DFT results

At the DFT (PBEsol) level, tetragonal Ti2AgH2 (#139) (lattice fixed to that of Ti2FeH2) shows a density of states within about 0.2 eV of the Fermi energy of 0.984 states/eV per atom.
According to r2SCAN meta-GGA, orthorhombic BaMg5Tl2 (#71) has an E_f of -0.21 eV/atom.
At the PET-MAD-S 1.6 (machine-learned potential) level, Ru2CuAl3 (P3m1) shows a volume of 13.9 Å^3/atom.
According to r2SCAN meta-GGA, tetragonal RbFeIrAs2 (#119) has an electric field gradient Vzz at Rb of -4.07 ×10²¹ V/m², a Rb-site field-gradient asymmetry parameter of 0.02, an absolute value of the nuclear quadrupole coupling constant of rubidium of 13.1 MHz, a highest Rb NQR frequency of 6.57 MHz and a Fe-site field-gradient asymmetry parameter of 0.06.
At the r²SCAN+rVV10 level, K2SBr2Cl4 (I4/m) shows an in-plane electron effective mass m*ab of 0.63 mₑ and a me*[001] of 0.38 mₑ.
At the r²SCAN+rVV10 level, SnNb2O6 (100) with an AlN (11-20) overlayer shows an ideal work of separation (W_sep) of 1.02 J/m^2, a shortest film–substrate distance of 1.97 Å and an interface dipole of 1.25 eV.
According to r2SCAN meta-GGA, orthorhombic Sc3HfPt2 (#26) has an electric field gradient Vzz at Hf of -9.18 ×10²¹ V/m², an absolute value of the nuclear quadrupole coupling constant of hafnium of 748 MHz and a highest Hf NQR frequency of 155 MHz.
At the r²SCAN+rVV10 level, gibbsite Al(OH)3 shows a mh* (DOS) of 17 mₑ, a valence band effective density of states Nv at 300 K of 1.7e+21 cm^-3 and a VB1–VB2 splitting of 0.00 eV.
According to HSE12s, orthorhombic Hf3Sn (#63) has a theoretical band gap of 0.00 eV.
At the PET-OMat-S (machine-learned potential) level, Cu7S5SeTe (R3m) shows an E_f of -0.15 eV/atom.
At the r2SCAN meta-GGA level, tetragonal Zn2PI (#122) shows a K0 of 44 GPa.
According to r2SCAN meta-GGA, monoclinic Sc4Mg3Bi (#12) has an elastic constant C11 of 92.4 GPa, an elastic constant C12 of 45.7 GPa, an elastic constant C13 of 22.6 GPa, an elastic constant C22 of 79.1 GPa, an elastic constant C23 of 34.8 GPa and an elastic constant C33 of 106 GPa.
According to r2SCAN meta-GGA, hexagonal Ca(OH)Cl (#186) (remark: without LO-TO splitting) has a highest-frequency Γ mode without LO–TO splitting of 3753 cm⁻¹.
At the HSE06 hybrid DFT level, Pd2AlSi (P21/c) shows a density of states within about 0.4 eV of the Fermi energy of 0.185 states/eV per atom.
Experimentally, RuP4 (P-1) has a volume of 15.44 Å³/atom (diffraction). According to LAK, β-RuP4 (P-1) has a volume of 16.1 Å^3/atom.
At the r2SCAN meta-GGA level, tetragonal SrVNiAs2 (#119) shows a net spin moment of 0.00 Bohr magnetons per atom.
According to r²SCAN with HSE06 band edges, S on As's site in AuAsOS (P21) (site 2a at 0.03 0.75 0.59, in the growth that favours it most) has a defect formation energy of the +1 charge state for EF at the valence band edge of 0.48 eV, a defect formation energy of the 0 charge state for EF at the valence band edge of 1.91 eV and a defect formation energy of the -1 charge state for EF at the valence band edge of 3.72 eV.
According to r2SCAN meta-GGA, orthorhombic MgAg2 (#63) has an average partial charge on magnesium by Bader partitioning of 1.55 e and an average partial charge on silver by Bader partitioning of -0.78 e.
At the r2SCAN meta-GGA level, triclinic Mg2In3Sn2 (#2) shows a Drude plasma frequency of 7.15 eV, an rms electron group velocity at EF of 10.7 ×10⁵ m/s, a product of resistivity and mean free path of 10.8 ×10⁻¹⁶ Ω m², a smallest intraband plasma frequency of 6.66 eV, a largest intraband plasma frequency of 7.52 eV and a product of bulk resistivity and mean free path (ρ0λ) along the optimal axis of 9.90 ×10⁻¹⁶ Ω m².
At the r²SCAN+rVV10 with HSE06 band edges level, the point defect V_H in monoclinic C8H8Cu2N8 (#14) (4e (0.07, 0.01, 0.85), μi from equilibrium with the host's decomposition phases) (remark: further charges may be stable) shows a defect formation energy with EF halfway between the VBM and CBM of 1.55 eV.
According to a dielectric-dependent hybrid+SOC, a β-AlGaO3/β-Ga0.5Al1.5O3 heterostructure, coherently strained to (001)-oriented β-Al1.25Ga0.75O3 (remark: this method failed a lab check: barrier for holes) has a VBM of β-AlGaO3 relative to β-Ga0.5Al1.5O3 of 0.171 eV.
According to r2SCAN meta-GGA, In2S3 (R-3) has a net spin moment of 0.00 Bohr magnetons per atom.
At the rev-vdW-DF2 level, trigonal TeAsCl (#156) shows an E_f of -0.41 eV/atom.
According to r²SCAN+rVV10, orthorhombic PTeCl9 (#46) has a ΔE_hull of 0.0 meV atom⁻¹, a cohesive energy per atom of 2.47 eV/atom, a calculated density of 2.61 g/cc and a DFT+SOC formation energy of -0.843 eV/atom.